{"compound": "Li3Mg2Ni2RuO8", "space_group": "Fmm2", "method": "r²SCAN+U", "volume [Å³ per atom]": 9}
{"compound": "Sr₂MgZn₆ intermetallic", "space_group": "#164", "method": "r²SCAN", "interband ε2 (0.5 eV)": 120, "interband ε2 (0.75 eV)": 80, "interband ε2 (1 eV)": 48, "interband ε2 (1.25 eV)": 29, "interband ε2 (1.5 eV)": 21, "interband ε2 (2 eV)": 12}
{"compound": "Ga₂Cu₂SeSTe₂", "space_group": "#5", "method": "GGA-PBEsol", "lowest optical phonon at the zone centre (negative if imaginary) [cm⁻¹]": 57.45}
{"compound": "GdPb₄Sb₃O₁₃", "space_group": "#160", "method": "r²SCAN", "hole mass (in the ab plane) [m_e]": 2.3}
{"compound": "pyrite-type GeN₂", "system": "V_Ge", "method": "HSE", "transition level above valence band (-2/-3) [eV]": 1.25, "transition level below conduction band (-2/-3) [eV]": 2.61, "transition level above valence band (-3/-4) [eV]": 1.49, "transition level below conduction band (-3/-4) [eV]": 2.37}
{"compound": "CuZnCr4Te8", "space_group": "F-43m", "method": "r²SCAN+rVV10", "bulk modulus [GPa]": 62}
{"compound": "tetragonal FePt(100)/tetragonal SnO₂(100)", "method": "r²SCAN+rVV10 with HSE06 band edges", "remark": "this method failed a lab check: a barrier's change between two metals on one substrate", "electron barrier [eV]": -0.509, "hole barrier [eV]": 3.36}
{"compound": "Ru₂NbSn intermetallic", "space_group": "#139", "method": "r²SCAN", "states at the Fermi level [per eV per atom]": 0.49}
{"compound": "C₁₀H₁₈AuClCuN₄O₄", "space_group": "#20", "method": "r²SCAN+rVV10", "mean Bader charge (Cl) [e]": 3.29}
{"compound": "TlCu3Se2", "space_group": "C2/m", "system": "holes", "method": "HSE06 + SOC", "Seebeck coefficient at 300 K (doping 1e+18 per cm³) [μV/K]": 517, "Seebeck coefficient at 300 K (doping 1e+19 per cm³) [μV/K]": 322, "Seebeck coefficient at 300 K (doping 1e+20 per cm³) [μV/K]": 143, "Seebeck coefficient at 300 K (doping 1e+21 per cm³) [μV/K]": 28}
{"compound": "LiGaGe (lithium gallium germanide)", "space_group": "#216", "expt.": "LiGaGe (P63mc): volume = 17.07 Å³/atom (diffraction)", "method": "DFT-LDA", "volume [Å³ per atom]": 17}
{"compound": "TbNi2B2C", "space_group": "I4/mmm", "system": "(100) surface, 5.2 Å film", "method": "GGA-PBEsol", "density of states within about 0.2 eV of the Fermi level [states/eV per atom]": 1.561, "spin polarisation near the Fermi level [%]": -70.02, "largest spin moment on one atom [μB]": 5.934}
{"compound": "Sc₂Ga₅Al intermetallic", "space_group": "#55", "method": "r²SCAN", "volume [Å³ per atom]": 17}
{"compound": "La₃Pd₂Zn₄ intermetallic", "space_group": "#12", "method": "r²SCAN", "electrons per atom (filled shells, Zn 3d)": 9.9, "band centre from the Fermi level (filled shells, Zn 3d) [eV]": -7.42}
{"compound": "Sb₂SeO₆", "space_group": "#68", "method": "WC", "electron effective mass [electron masses]": 0.53}
{"compound": "CuTa on amorphous Al2O3", "method": "r²SCAN with HSE06 band edges", "remark": "a learned potential made the glass; doubtful", "hole barrier [eV]": 4.365}
{"compound": "YMg₂Au₄Sn intermetallic", "space_group": "#166", "method": "r²SCAN", "calculated band gap [eV]": 0.0}
{"compound": "Pd₂Pt₃ intermetallic", "space_group": "#139", "method": "r²SCAN", "absorption of a small sphere in water (400 to 700 nm) [μm²/μm³]": 12, "absorption of a small sphere in water (700 to 1350 nm) [μm²/μm³]": 2.1}
{"compound": "Ge4SnS3Se2", "space_group": "Imm2", "method": "r²SCAN", "remark": "doubtful: it relaxed to a cell whose proportions differ from the given one's by over 8%", "formation energy [eV per atom]": -0.2}
{"compound": "Ca₂PdCu₄Ge₃ (calcium palladium copper germanide)", "space_group": "#115", "method": "r²SCAN", "interband ε2 (3 eV)": 7.9, "interband ε2 (5 eV)": 6.2}
{"compound": "Be3ZnTe4", "space_group": "P-43m", "method": "SCAN0", "calculated band gap [eV]": 3.5}
{"compound": "SrBiO₅N", "space_group": "#8", "method": "HSE", "electronic permittivity": 3.30, "refractive index": 1.82, "birefringence": 0.126, "reflectance below the gap": 0.084, "electronic polarisability [Å³ per formula unit]": 12.4}
{"compound": "FeB₄O₇", "space_group": "#11", "method": "r²SCAN+U", "highest mode slope [cm-1/GPa]": 3.9, "highest mode Gruneisen parameter": 0.75, "least Gruneisen parameter of modes from 50 cm-1": -2.8, "bulk modulus [GPa]": 228}
{"compound": "Si₄N₅", "space_group": "#12", "method": "GGA-PBEsol", "shear modulus [GPa]": 98, "Young's modulus [GPa]": 251}